DFT results

- NbFeSb(110) grown on SiO₂(100) [P4₁2₁2]: r2SCAN+rVV10 with HSE06 band edges valence band offset (NbFeSb relative to SiO₂) 3.17 eV, conduction band offset (NbFeSb relative to SiO₂) -3.13 eV
- WOBr₄ (I4, tetragonal), under biaxial strain of -1.5% in the (001) plane: r2SCAN+rVV10 lattice parameter along the a axis 8.913 Å, cell length c 3.854 Å, crystallographic density D_x 5.635 g/cm³, average nearest-neighbor distance 2.228 Å, distance from bromine to the closest atom in its first coordination shell 2.457 Å, longest Br–neighbour distance in the first coordination sphere 2.457 Å; vs expt.: unstrained WOBr4 (I4): a = 8.96, c = 3.93 Å
- Cu₂AlBSe₄ (I-4, tetragonal), T = 600 K: DFT (r2SCAN) median mean free path of heat-carrying phonons 47 nm, median velocity of the phonons responsible for heat conduction 2.5 km s⁻¹, median phonon scattering time for heat-carrying modes 17 ps
- YAgTe₂ (P3m1, trigonal), (10-12)-oriented surface, terminated by AgTe over Y and, on the other side, terminated by Te over Y: r2SCAN+rVV10 mean specific surface energy 0.42 J m⁻², directionally averaged mean tensile surface stress f 0.6 N/m
- Hg₄Te₃Se (Pmn2₁, orthorhombic): hybrid DFT (HSE06) computed E_g (with SOC) 0.00 eV
- NaSc₃S₄ (R-3m, rhombohedral), (0001)-oriented surface: r2SCAN+rVV10 specific surface energy 0.82 J m⁻²
- TaWRu₄Rh₂ (P4/mmm, tetragonal): DFT-PBEsol ρ(300 K) 12.4 μΩ·cm
- LiTlPuCl₅ (C2/c, monoclinic): r2SCAN+rVV10 volume magnetization μ_0M 0.25 T
- Ti₂CuN (Cmcm, orthorhombic): DFT (r2SCAN) 44 component of the elastic stiffness tensor in Voigt notation 97.8 GPa, 55 component of the elastic stiffness tensor in Voigt notation 110 GPa, 66 component of the elastic stiffness tensor in Voigt notation 48.7 GPa
- Hf₃TaTi₄ (P4/mmm, tetragonal), at the lattice parameters of Hf₃TaMn₄: DFT-PBEsol average nearest-neighbor distance 2.662 Å, average first-shell bond length around the Ti site 2.789 Å
- C₁₀H₁₄O₃S₂ (P2₁, monoclinic): r2SCAN+rVV10 closest H–O contact distance 0.98 Å, closest C–H contact distance 1.08 Å, smallest carbon–carbon separation d_min 1.34 Å, closest O–S contact distance 1.52 Å, closest C–S contact distance 1.80 Å
- IrPtRh₂ (P2/m, monoclinic): optB88-vdW V/N 14.6 Å³/atom
- NiGe₂ (Cmce, orthorhombic), under biaxial strain of +1% in the (010) plane: optB88-vdW density of states within about 0.4 eV of the Fermi energy 0.375 states/eV per atom
- defect chalcopyrite ZnAl₂Se₄, N_{Se} defect: r2SCAN with HSE06 band edges luminescence band width at 300 K for capture of an electron by the defect with charge 0 0.43 eV
- Ti₃Co₂Ni (P-3m1, trigonal): DFT (r2SCAN) magnetization M 0.07 μB/atom
- BaNb₄O₁₁ (P6₃22, hexagonal): r2SCAN shifted to the HSE06 gap absorption threshold for vertical transitions at α = 1 μm⁻¹ 4.30 eV, computed absorption threshold measured from the band-gap energy 0.17 eV, absorption threshold for vertical transitions at α = 10 μm⁻¹ 4.45 eV, α_dir(589 nm) 0.00 per μm, ideal solar conversion efficiency of a 0.5 micron thick PV cell without phonon-assisted absorption 0.0 %
- NbMoPt₆Zn₄ (I4/mmm, tetragonal): DFT (r2SCAN) density of states within about 0.4 eV of the Fermi energy 0.398 states/eV per atom, highest phonon frequency at q = 0 for the cell used in the calculation 220.0 cm⁻¹, mixing energy relative to MoPt₃Zn₂ and NbPt₃Zn₂ in the P4/mmm structure -11.15 meV per atom
- HgZn₃Te₄ (Pmn2₁, orthorhombic), vanadium atom occupying a zinc lattice site, crystallographic site 2a located at 0, 0.83, 0.5: hybrid DFT (HSE06) (+/0) charge transition level above the VBM 0.53 eV, (+/0) charge transition level below the CBM 1.11 eV
- NiIn24Si11S36 (P1): hybrid DFT (HSE06) computed lowest direct bandgap 1.17 eV
- Heusler Cu₂NiSn: r2SCAN+D3 E_f 0.06 eV per atom; vs expt.: Cu2NiSn (alloy, Fm-3m): formation enthalpy = -56.39 kJ/mol (298 K, tin solution drop calorimetry)
- Sr₃AsN (Pnma, orthorhombic): r2SCAN+rVV10 average atomic basin volume of strontium from Bader analysis 20.4 Å³, average atomic basin volume of arsenic from Bader analysis 48.0 Å³, average atomic basin volume of nitrogen from Bader analysis 21.1 Å³
- CrGeOS (Amm2, orthorhombic): r2SCAN+rVV10 resistivity × MFP, worst axis 882 ×10⁻¹⁶ Ω m²
- La₃AuGeS₇ (P6₃, hexagonal): r2SCAN shifted to the HSE06 gap refractive index in the long-wavelength limit 2.60, clamped-ion dielectric permittivity ε(∞) 6.78, refractive index at 589 nm 2.78, double refraction at long wavelengths 0.055, Δn at 589 nm 0.060, Abbe number V_d 11
- RhPt₂Au (P4/mmm, tetragonal): DFT (r2SCAN) computed band-gap energy 0.00 eV